First-principles data

[r²SCAN+U ΔSCF, scaled to measurement] Y7H2O7F5 (space group #146): estimated position of the lowest-energy 4f–5d absorption of trivalent cerium = 2.61 eV
[PBEsol ΔSCF, scaled to measurement] Sr3YScO6 (strontium yttrium scandium oxide) (space group #167): estimated position of the lowest-energy 4f–5d absorption of trivalent cerium = 2.00 eV